Simulation summary

orthorhombic AgCrZrS4 (space group Imma) was studied in DFT (r2SCAN), where its energy above the ground-state hull equals 6 meV per atom, its atomisation energy per atom equals 4.60 eV/atom and its ρ equals 4.37 g/cm3.

rhombohedral Y5CN4 (space group R-3m) was studied in DFT (r2SCAN), where its ρλ along the worst axis equals 905 ×10⁻¹⁶ Ω m².

Within r2SCAN with spin–orbit coupling, triclinic BaSiTe3 (space group P-1) (remark: The undoped crystal's own electrons and holes change the coefficient by 10 μV/K or more up to 10¹⁸ per cm³ at 900 K, and the second set's often at heavier doping and lower temperature too. Those values hang on the gap, and on giving electrons and holes the same relaxation time. r2SCAN usually makes a gap too narrow. HSE06 gives these bands a gap of 1.43 eV) is found to have an intrinsic S(600 K) along the σ_max axis of 233 μV K⁻¹, an intrinsic S(900 K) along the σ_max axis of 65 μV K⁻¹, a S (undoped, second-best conducting axis, 600 K) of 100 μV K⁻¹, a S (undoped, second-best conducting axis, 900 K) of -48 μV K⁻¹, a S (undoped, third-best conducting axis, 600 K) of -589 μV K⁻¹ and a S (undoped, third-best conducting axis, 900 K) of -392 μV K⁻¹.

Within TM, Ni_Ir (site 4 of 5) in tetragonal MoFe3Ir12 (space group P4/mmm) (8.33% Ni doping) (remark: not the ground state) is found to have a near-Fermi-level density of states (DOS, window half-width ≈ 0.4 eV) of 0.973 states/eV per atom, a spin polarization near the Fermi level of 16.61 %, a net spin magnetization integrated over the cell of 10.7 Bohr magnetons and a highest spin magnetic moment among all atomic sites of 2.924 Bohr magnetons.

Within r2SCAN+U, Cs2UOBr5 (space group I4mm) is found to have a Cs-site V_zz of 1.64 ×10²¹ V/m², an asymmetry parameter of the electric field gradient at Cs of 0.29, an unsigned quadrupole coupling constant (QCC) of Cs of 0.136 MHz, a position of the highest-frequency peak in the cesium NQR spectrum of 0.029 MHz, an O-site V_zz of -0.184 ×10²¹ V/m² and an asymmetry parameter of the electric field gradient at O of 0.00.

amorphous niobium lanthanum oxide (La/(Nb+La) = 0.38) was studied in r2SCAN+rVV10 (remark: a learned potential made the glass), where its amorphous limit of thermal conductivity (Cahill–Pohl) at room temperature equals 0.80 W/m-K, its high-temperature limit of the Cahill-Pohl minimum thermal conductivity equals 0.87 W/m-K, its P-wave velocity V_P equals 4.60 km s⁻¹ and its shear sound velocity equals 2.35 km s⁻¹.

ZrO2 (space group P42/nmc) was studied in SCAN, where its cell volume per atom equals 11.3 Å³ per atom. In the lab, it shows a volume of 11.16 Å³/atom (diffraction).

Holes in monoclinic BaAs2P (space group C2/m) was studied in HSE06 with spin–orbit coupling, where its Seebeck coefficient α for a doping density of 1e+18/cm³ at 600 K equals 561 μV K⁻¹, its Seebeck coefficient α for a doping density of 1e+19/cm³ at 600 K equals 364 μV K⁻¹, its Seebeck coefficient α for a doping density of 1e+20/cm³ at 600 K equals 179 μV K⁻¹ and its Seebeck coefficient α for a doping density of 1e+21/cm³ at 600 K equals 76 μV K⁻¹.

Within DFT (r2SCAN), orthorhombic Mn3Se2S4 (space group Pbca) is found to have a G-modulus of 36 GPa and a Young modulus of 90 GPa.

trigonal ZrTi3C2Sb2 (space group P3m1) was studied in DFT (r2SCAN), where its zirconium 4d occupation number per atom equals 3.1, its titanium 3d occupation number per atom equals 2.9, its centre of gravity of the occupied Ti 3d states with respect to the Fermi energy equals -2.52 eV, its carbon 2p occupation number per atom equals 3.4, its centre of gravity of the occupied C 2p states with respect to the Fermi energy equals -3.51 eV and its antimony 5s occupation number per atom equals 1.6.

Within r2SCAN+rVV10, rhombohedral TiZrSnS6 (space group R-3) (R-3 ordering, 0% unlike pairs) is found to have an E_f of -1.29 eV/atom.

The (010) surface of monoclinic vanadium trifluoride oxide (VOF3) (space group P21/c) (outermost layer O, subsurface F and F, from the bulk band edges) was studied in r2SCAN+rVV10, where its surface EA equals 6.39 eV.